DFT results

compound & symmetry & case & theory & remark & result & measured \\
\hline
BaH5O3Br & P4/nmm & Cl substituting for O (1-fold site), 1 in 12 & HSE06+D3(BJ) & doubtful: it includes the strain energy of another functional's geometry & energy of substitution 3.66 eV & - \\
C$_{18}$H$_{16}$Br$_{2}$N$_{4}$ & P2$_{1}$/c, #14 & - & r2SCAN+rVV10 & - & m$_{h}$ at 34° to [100] 2.0 m_0; b-axis hole effective mass 5.4 m_0; hole eff. mass (31° from [101]) 16 m_0 & - \\
tetragonal BiOCl & P4/nmm & O vacancy & r2SCAN+rVV10 with HSE06 band edges & further charges may be stable & (0/+2) thermodynamic transition level above the valence band edge 2.43 eV; (0/+2) thermodynamic transition level below the conduction band edge 1.15 eV & - \\
Pmn21 Cu2CdGeS4(010) on R-3m Bi2Te3(0001) & - & - & r2SCAN+rVV10 & - & work of interfacial separation 0.27 J/m^2; closest atomic contact across the interface 3.51 Å; interface dipole barrier 0.07 eV & - \\
Ti$_{2}$CuH$_{2}$ (titanium copper hydride) & I4/mmm, #139 & - & DFT (r2SCAN) & - & wavelength of the reflectance dip 400 nm; reflectance at the dip 37 % & - \\
Ni$_{3}$ZrO$_{5}$ (nickel zirconium oxide) & Pc, #7 & - & r2SCAN+U & - & density ρ 6.18 g/cm³; ΔE vs. competing phases 38 meV per atom & - \\
wolframite-type InTaO$_{4}$ & - & - & r2SCAN shifted to the HSE06 gap & - & n (E ∥ b, λ = 589 nm) 2.06; RI at 589 nm (34° from the c axis) 2.10; RI at 589 nm (vibration direction 36° from a) 2.13 & - \\
CoHfF$_{6}$ (cobalt hafnium fluoride) & R$\bar{3}$, #148 & - & r2SCAN+U & - & compression modulus 12 GPa & - \\
AgCuZnSiTe$_{4}$ & I$\bar{4}$, #82 & bands: hse06, direction: fastest, kelvin: 300, field: 20, length: 50 & ensemble Monte Carlo (on r2SCAN's valleys corrected by HSE06) & - & peak electron drift velocity 0.55 10⁷ cm/s; applied field needed to bring electrons to 90% of their highest drift velocity 19 kV/cm; electron velocity roll-off from the peak field E$_{p}$ to 2E_p 19 % & - \\
spinel CdCr2S4 & Fd-3m & - & r2SCANh & - & cell volume per atom 19.4 Å³ per atom & volume = 19.05 Å³/atom (diffraction) \\
K3AuS2 & R-3c & - & r2SCAN+rVV10 & - & formation energy per atom -1.11 eV per atom & - \\
CsMnPuCl$_{6}$ (cesium manganese plutonium chloride) & P312, #149 & - & r2SCAN+U & - & calculated bandgap 2.00 eV & - \\
Na$_{3}$MgIn$_{3}$Br$_{8}$ (sodium magnesium indium bromide) & R$\bar{3}$m, #166 & - & r2SCAN+rVV10 & - & In 5s electron count per atom (filled states) 1.9; centre of gravity of the occupied In 5s states with respect to the top of the valence band -2.51 eV; In 5p electron count per atom (filled states) 0.8; Br 4p electron count per atom (filled states) 5.6; centre of gravity of the occupied Br 4p states with respect to the top of the valence band -2.50 eV & - \\
Ti$_{5}$Te$_{4}$ (titanium telluride) & I4/m, #87 & - & DFT (PBEsol) & - & DOS within ~0.2 eV of E$_{F}$ 0.736 states/eV per atom & - \\
TiW2Al6 & C222 & at 9 GPa & SOGGA & - & DOS within ~0.2 eV of E$_{F}$ 0.766 states/eV per atom & - \\
Au8Sn & Immm & - & DFT (r2SCAN) & - & density of states at the Fermi level 0.32 per eV per atom & - \\
Y$_{5}$AgCu$_{2}$ intermetallic & I4/mcm, #140 & neutral copper vacancy, 32-atom cell, from the pure elements & DFT (r2SCAN) & - & ΔE$_{f}$ 1.09 eV & - \\
SrP3 & C2/m & Sr vacancy, site 4i at 0.04 0 0.24, in the growth that favours it most & r2SCAN with HSE06 band edges & further charges may be stable & ΔE$_{f}$(q = -2) with the Fermi energy at the VBM 1.91 eV & - \\
Tl$_{2}$Ni(H$_{2}$P$_{2}$O$_{7}$)$_{2}$·2H$_{2}$O & P$\bar{1}$, #2 & - & r2SCAN+U+rVV10 & - & hole eff. mass (16° from [1$\bar{1}$0]) 2.7 m_0; hole eff. mass (13° from [110]) 3.9 m_0; hole effective mass at 2 degrees from the direction perpendicular to the ab plane 12 m_0 & - \\
Mn$_{4}$Fe$_{3}$Al$_{2}$ intermetallic & P$\bar{1}$, #2 & (111) slab & DFT (r2SCAN) & - & workfunction 4.50 eV & - \\
Sr$_{3}$W$_{2}$N$_{6}$ (strontium tungsten nitride) & I4/mmm, #139 & - & DFT (r2SCAN) & - & N_4d(E$_{F}$) of Sr in states/(eV·Sr atom) 0.023; N_5d(E$_{F}$) of W in states/(eV·W atom) 0.083; N_2p(E$_{F}$) of N in states/(eV·N atom) 0.14 & - \\
K2CoS2 & Ibam & - & r2SCAN+rVV10 & - & K phonon band center 118 cm^-1; Co phonon band center 169 cm^-1; S phonon band center 206 cm^-1 & - \\
YAgF4 & P4/mmm & - & DFT (r2SCAN) & - & m* of holes parallel to the (001) plane 27 m_0; hole effective mass along the c axis 7.3 m_0 & - \\
GaAl3N4 & Pm & - & DFT (r2SCAN) & signs depend on the cell's orientation & ionic contribution to the clamped EO tensor element r$_{11}$ 1.43 pm/V; ionic contribution to the clamped EO tensor element r$_{31}$ -0.74 pm/V; ionic contribution to the clamped EO tensor element r$_{21}$ -0.72 pm/V; ionic contribution to the clamped EO tensor element r$_{62}$ -0.48 pm/V; ionic contribution to the clamped EO tensor element r$_{53}$ -0.49 pm/V; ionic contribution to the clamped EO tensor element r$_{23}$ 0.05 pm/V & - \\
Co$_{3}$GaSn$_{5}$ intermetallic & C2/m, #12 & 119Sn Mössbauer effect & DFT (r2SCAN) & - & average isomer shift relative to CaSnO$_{3}$ or SnO$_{2}$ 2.22 mm/s & - \\
Fm-3m LaSe(100) on Pm-3m TlCl(100) & - & - & r2SCAN+rVV10 & - & closest atomic contact across the interface 2.79 Å & - \\
6H SiC(0001)B/Zn$_{2}$SnO$_{4}$(101) [spinel (111)] & - & - & r2SCAN+rVV10 with HSE06 band edges & - & valence band lineup (SiC measured from Zn$_{2}$SnO$_{4}$) 2.31 eV; conduction band lineup (SiC measured from Zn$_{2}$SnO$_{4}$) 2.41 eV & - \\
K$_{2}$Co(OH)$_{6}$ & R$\bar{3}$, #148 & - & hybrid DFT (HSE06) & - & calculated minimum direct band gap 3.52 eV & - \\
Na$_{3}$PTe$_{4}$ & I$\bar{4}$3m, #217 & - & r2SCAN+rVV10 & - & P 3p electron count per atom (filled states) 3.2; centroid of the occupied P 3p PDOS (E$_{F}$ = 0) -5.62 eV; Te 5s electron count per atom (filled states) 1.8; centroid of the occupied Te 5s PDOS (E$_{F}$ = 0) -10.59 eV; Te 5p electron count per atom (filled states) 4.6; centroid of the occupied Te 5p PDOS (E$_{F}$ = 0) -2.10 eV & - \\
K$_{2}$Cd$_{2}$(SO$_{4}$)$_{3}$ & P2$_{1}$2$_{1}$2$_{1}$, #19 & - & DFT (r2SCAN) & - & K 3p electron count per atom (filled states) 6.0; centre of gravity of the occupied K 3p states with respect to the top of the valence band -10.97 eV; Cd 4d electron count per atom (filled states) 10; centre of gravity of the occupied Cd 4d states with respect to the top of the valence band -5.86 eV; S 3p electron count per atom (filled states) 1.2; centre of gravity of the occupied S 3p states with respect to the top of the valence band -5.90 eV & - \\
Sc$_{5}$CP$_{2}$ & Pbam, #55 & - & DFT (r2SCAN) & metallic, and in good metals electrons carry most of the heat & bulk-to-shear modulus ratio 1.47; longitudinal elastic wave velocity (v$_{l}$) 7.32 km s⁻¹; transverse sound velocity 4.38 km s⁻¹; mean sound speed 4.84 km s⁻¹; Debye temperature 560 K; minimum lattice contribution to the thermal conductivity 1.3 W/m-K & - \\
Cs$_{2}$NpO$_{4}$ (cesium neptunium oxide) & I4/mmm, #139 & - & r2SCAN+rVV10 & - & formation energy per atom -2.75 eV per atom & formation enthalpy = -1788.1 kJ/mol (298.15 K) \\